Computed values

With r2SCAN, we obtain for HfPd9Sn2 in P4/mmm a per-atom electron population of the occupied Hf(5d) states of 2.7, a band center ε_5d − EF of occupied Hf states of -3.33 eV, a per-atom electron population of the occupied Pd(4d) states of 9.3, a band center ε_4d − EF of occupied Pd states of -3.07 eV, a per-atom electron population of the occupied Sn(5s) states of 1.4 and a band center ε_5s − EF of occupied Sn states of -7.73 eV.
Calculations on non-crystalline 34.6Al2O3-22.8Nb2O5-42.5HfO2 (mol%) with r2SCAN (remark: a learned potential made the glass) yield a total dielectric constant (electronic + ionic) of 15.445.
With r2SCAN, we obtain for a-Fe67B20W8Zr5 (remark: a learned potential made the glass) a mass density of 8.56 g cm⁻³.
Calculations on rhombohedral Co3Ga3Ge in No. 166 with r2SCAN yield a Ga NQCC (absolute value) of 38.2 MHz, a frequency of the uppermost Ga NQR line of 19.5 MHz, a Ge-site Vzz of 9.73 ×10²¹ V/m², a η of the EFG at Ge of 0.00, a Ge NQCC (absolute value) of 46.1 MHz and a frequency of the uppermost Ge NQR line of 7.68 MHz.
With r2SCAN, we obtain for monoclinic AgBiMoO5 in No. 15 an energy above the ground-state hull of 148 meV atom⁻¹, a cohesive energy per atom of 4.53 eV/atom, a ρ of 5.44 g cm⁻³ and a ΔHf (incl. SOC) of -1.343 eV/atom.
With r2SCAN, we obtain for Y2RuPt3Ga4 in P-4m2 a unit cell dimension a of 4.261 angstrom and a c of 10.05 angstrom.
Calculations on cubic UCo2In in No. 225 with MACE-MPA-0 (machine-learned potential) (remark: without LO-TO splitting) yield an ω_max(Γ) of 157 cm^-1.
Calculations on 2H-MoS2 in P63/mmc with HSE06, on the structure from r²SCAN+rVV10, of the electrons alone, at long wavelengths yield a Δn (HSE06) of 1.452 and a HSE06 refractive index of 3.364. In the lab, it shows a size of the birefringence of 2.3 (single crystal) and a refractive index of 4.7 (hexagonal, at 589 nm, single value for anisotropic crystal).
With r²SCAN+rVV10 shifted to the HSE06 gap, we obtain for triclinic C23H32N4 in No. 1 an optical absorption edge at 1 μm⁻¹ (direct transitions only) of 3.27 eV, a computed blueshift of the absorption onset from the bandgap of 0.03 eV, an optical absorption edge at 10 μm⁻¹ (direct transitions only) of 3.88 eV, a direct contribution to the absorption coefficient at 589 nm of 0.00 per μm and an ideal solar cell efficiency η (thickness L = 0.5 μm, direct absorption) of 2.1 %.
Calculations on AgScO2(0001) grown on Si(111), lattice match 3 with r²SCAN+rVV10 yield a minimum interfacial distance of 2.30 angstrom.
With r²SCAN+rVV10, we obtain for tetragonal Ba2Pt4Bi3Sb in No. 115 an average volume per atom of 25.6 Å³ per atom.
With r2SCAN, we obtain for NbCoRhIr in Pmmm a plasma energy of 4.17 eV, a vF,rms of 4.12 ×10⁵ m/s, a bulk resistivity × electron mean free path of 13.0 ×10⁻¹⁶ Ω m², a ħω_p,min of 3.51 eV, an ωp,max of 4.76 eV and a resistivity × MFP along the best axis of 9.66 ×10⁻¹⁶ Ω m².
Calculations on trigonal Cs2SnSb2S6 in No. 147 with r²SCAN+rVV10 shifted to the HSE06 gap yield a computed blueshift of the absorption onset from the bandgap of 0.15 eV, an optical absorption edge at 10 μm⁻¹ (direct transitions only) of 2.95 eV, a direct contribution to the absorption coefficient at 589 nm of 0.00 per μm and an ideal solar cell efficiency η (thickness L = 0.5 μm, direct absorption) of 17.2 %.
With r2SCAN, we obtain for α-PbO2-type GeO2 a slope of Eg versus pressure of 55.0 meV/GPa, a computed change in band gap per unit volumetric strain of -14.4 eV, a computed rate of change of the minimum vertical gap with the natural logarithm of volume of -14.4 eV and a hydrostatic bulk modulus of 262 GPa. Experiment gives GeO2 (Pbcn) a bulk modulus of 256 GPa (powder, diamond-anvil X-ray diffraction).
With r2SCAN, we obtain for monoclinic Pd7Te3 in No. 12 an average interband dielectric loss factor ε″ over the 800–2500 nm band of 43.
With HSE06, we obtain for Ag3NpF8 in I4/mmm a computed Eg of 0.94 eV.
With PBEsol, we obtain for rhombohedral Mg2Cd3SeTe4 in No. 160 a stiffness matrix element C13 of 28.64 GPa, a stiffness matrix element C33 of 65.73 GPa, a stiffness matrix element C44 of 11.54 GPa, a polycrystalline Poisson's ratio ν (Hill average) of 0.354, an isotropic aggregate VP of 3.434 km s⁻¹ and a polycrystalline transverse sound velocity of 1.632 km s⁻¹.
With r2SCAN, we obtain for rhombohedral Zn5S3SeTe in No. 160 ((10-10) plane strained biaxially by +1.5%) a lowest Γ-point phonon frequency excluding acoustic modes (imaginary reported as negative) of 37.18 cm^-1.
With r2SCAN, we obtain for orthorhombic Y4CoPt3 in No. 25 an average atomic basin volume of yttrium from Bader analysis of 15.8 Å^3, an average atomic basin volume of platinum from Bader analysis of 29.8 Å^3 and an average atomic basin volume of cobalt from Bader analysis of 24.1 Å^3.
With r2SCAN, we obtain for PdPt9Zn2 in P4/mmm a real part of the dielectric function at 633 nm of -19 and an imaginary permittivity ε″ at 633 nm of 23.
Calculations on W on In's site in SrIn2Te2Se2 in Cccm with the study of a defect in HSE06 (with r²SCAN+rVV10's lattice and size correction) yield a donor ionisation energy EC − ED calculated with HSE06 of 0.66 eV, a defect acceptor ionization energy EA − EV calculated with HSE06 of 2.04 eV and a HSE06 energy separation between the deepest defect level and the nearest band edge of 0.66 eV.
Calculations on KGaGe in P-6m2 with r2SCAN yield an energy above the ground-state hull of 0.0 meV atom⁻¹, a cohesive energy per atom of 2.81 eV/atom and a ρ of 3.59 g cm⁻³.
With r2SCAN, we obtain for tetragonal MgZrZn2 in No. 123 an average volume per atom of 17.7 Å³ per atom.
With r2SCAN, we obtain for orthorhombic CoPd2 in No. 62 a density of states at the Fermi energy of 0.60 per eV per atom.